| Formula | Symmetry | Case | Method | Remark | Result | experimental value |
|---|---|---|---|---|---|---|
| indium(II) selenide | No. 58 | - | r2SCAN+D4 | - | lowest optical phonon at the zone centre (negative if imaginary) 36.64 cm⁻¹; mean electronic relative permittivity 10.27; long-wavelength refractive index (mean over directions) 3.204 | InSe (R3m): electronic permittivity = 7.4 (in the basal plane) |
| AuSn2Sb | No. 166 | - | PET-OMat-S (machine-learned potential) | - | lowest optical phonon at the zone centre (negative if imaginary) 76.64 cm⁻¹ | - |
| Nb5Hf | C2/m | -1.5% uniaxial strain along [100] | r2SCAN | - | lowest optical phonon at the zone centre (negative if imaginary) 89.06 cm⁻¹ | - |
| Zr5GaCd2 | No. 140 | - | PET-OMat-S (machine-learned potential) | - | lowest optical phonon at the zone centre (negative if imaginary) -27.70 cm⁻¹ | - |
| ordered CaS0.2Se0.8 | No. 71 | - | r2SCAN | - | lowest optical phonon at the zone centre (negative if imaginary) 82.91 cm⁻¹; mean lattice thermal conductivity at 300 K 10.18 W/(m K); mean lattice thermal conductivity at 300 K with a single isotope of each element 10.72 W/(m K) | - |
| Cs2Y2S3Te | No. 156 | -1.5% isotropic strain within the (0001) plane | r2SCAN | - | lowest optical phonon at the zone centre (negative if imaginary) 38.93 cm⁻¹; mean electronic relative permittivity 5.169; long-wavelength refractive index (mean over directions) 2.273 | - |
| ZrIn2Ga | No. 139 | pressure: 1 GPa | PBEsol | - | lowest optical phonon at the zone centre (negative if imaginary) 90.17 cm⁻¹ | - |
| InAlPAs | No. 25 | - | LDA | - | lowest optical phonon at the zone centre (negative if imaginary) 78.57 cm⁻¹ | - |
| 2H-stannic sulfide | - | [1-100], [0001] shear strain component = +2.25% | PET-MAD-S 1.6+D3(BJ) (machine-learned potential) | - | lowest optical phonon at the zone centre (negative if imaginary) 201.4 cm⁻¹; mean lattice thermal conductivity at 300 K 10.31 W/(m K); lattice thermal conductivity across the c axis at 300 K 14.59 W/(m K); lattice thermal conductivity along the c axis at 300 K 1.752 W/(m K); mean lattice thermal conductivity at 300 K with a single isotope of each element 10.54 W/(m K) | SnS2 (P-3m1): thermal conductivity = 3.45 W/(m K) (nanostructure, 16 nm, in the basal plane, 295 K, microfabricated thermoelectric measurement platform) |
| BNH2 | P43212 | at 1 GPa | HSE06+D3(BJ) | - | lowest optical phonon at the zone centre (negative if imaginary) 55.19 cm⁻¹ | - |
| ordered PbS0.5Te0.5 | No. 166 | pressure: 2 GPa | LDA | - | lowest optical phonon at the zone centre (negative if imaginary) 49.23 cm⁻¹ | - |
| HfMoNi6 | No. 187 | - | HSE06 | - | lowest optical phonon at the zone centre (negative if imaginary) 102.1 cm⁻¹ | - |
| Au3Zn | No. 123 | - | PET-OMAD-S (machine-learned potential) | - | lowest optical phonon at the zone centre (negative if imaginary) 61.98 cm⁻¹ | - |
| scandium sesquiselenide | No. 62 | +4.5% isotropic strain within the (001) plane | SevenNet-0 (machine-learned potential) | - | lowest optical phonon at the zone centre (negative if imaginary) 44.51 cm⁻¹ | - |
| 2H-carborundum | - | -0.8% uniaxial strain parallel to [1-100] | PBEsol | - | lowest optical phonon at the zone centre (negative if imaginary) 252.4 cm⁻¹; mean lattice thermal conductivity at 300 K 509.0 W/(m K); lattice thermal conductivity across the c axis at 300 K 536.1 W/(m K); lattice thermal conductivity along the c axis at 300 K 454.9 W/(m K); mean lattice thermal conductivity at 300 K with a single isotope of each element 578.1 W/(m K) | unstrained SiC (4H, P63mc): thermal conductivity = 345 W/(m K) (single crystal, along c, 300 K, semi-insulating); unstrained SiC (6H, P63mc): thermal conductivity = 490 W/(m K) (single crystal, in the basal plane, 300 K, high purity); unstrained SiC (α, P63mc): thermal conductivity = 490 W/(m K) (300 K) |
| TiWPtCu | No. 47 | - | MACE-MPA-0 (machine-learned potential) | doubtful: it relaxed to a cell whose proportions differ from the given one's by over 8% | lowest optical phonon at the zone centre (negative if imaginary) 87.22 cm⁻¹ | - |